First-principles data

Formula  Symmetry  System  Method  Cell volume per atom [Å^3/atom]  experimental value
fluorite ZrO2  -  -  WC  10.8  volume 11.34 Å³/atom (diffraction)
Y2GeCl2  P-3m1  -  r²SCAN+rVV10  26.2  -
Al2S3  R-3c  -  GGA-PBEsol  17.1  -
bcc Ta  -  -0.75% biaxial strain in the (001) plane  PET-MAD-S 1.6 (machine-learned potential)  18.1  unstrained Ta (Im-3m): volume 18.06 Å³/atom (diffraction)